Computed values

| Crystal | Symmetry | System | Theory | Remark | Result | experiment |
|---|---|---|---|---|---|---|
| MgZn₅O₆ | R3, rhombohedral | neutral missing oxygen atom (v_O) (site 3 of 4), 24-atom supercell, referenced to the pure elements | DFT-PBEsol | - | formation energy 4.38 eV | - |
| KFePdF6 | P4mm | - | DFT-HSE06 | - | calculated least direct gap 1.70 eV; density 3.73 g/cm³ | - |
| SrBe₂ | P6/mmm, hexagonal | - | DFT-PBE | - | magnetic moment 0.00 μB per atom | - |
| Na₂MgSi₅O₁₂ | C2, monoclinic | - | DFT-r2SCAN | - | density 3.32 g/cm³; energy above competing phases 31 meV/atom; cohesive energy 5.93 eV/atom | - |
| TlSe-type TlInS₂ | - | start: r²SCAN | GW (G0W0@r²SCAN) | - | calculated band gap 1.98 eV | TlInS2 (monoclinic layered, C2/c): band gap = 2.23 eV (300 K, optical measurements) |
| BiSbIBr | C2/m | - | r²SCAN+rVV10 | - | formation energy -0.41 eV per atom | - |
| NaAg₃Br₄ | Pm3̄m, cubic | - | r²SCAN+rVV10 | - | density 5.78 g/cm³; energy above competing phases 5 meV/atom; cohesive energy 2.84 eV/atom | - |
| bcc Mo | - | (110) surface, 15.4 Å thick | optB88-vdW | - | density of states within about 0.2 eV of the Fermi level 0.798 states/eV per atom | - |
| Sb₂FeGaO₆ | R3, rhombohedral | - | HSE03 | not the ground state | largest spin moment on one atom 4.186 μB | - |
| ZnMnCl4 | P2/m | - | r²SCAN+U+rVV10 | - | magnetic moment 0.00 μB per atom | - |
| NdCu2Sn2 | P4/nmm | - | DFT-r2SCAN | - | volume 20.9 Å³ per atom | - |
| HfPtSi | F-43m | - | vdW-DF-cx | - | volume 18.6 Å³ per atom | HfPtSi (Pnma): volume = 15.91 Å³/atom (diffraction) |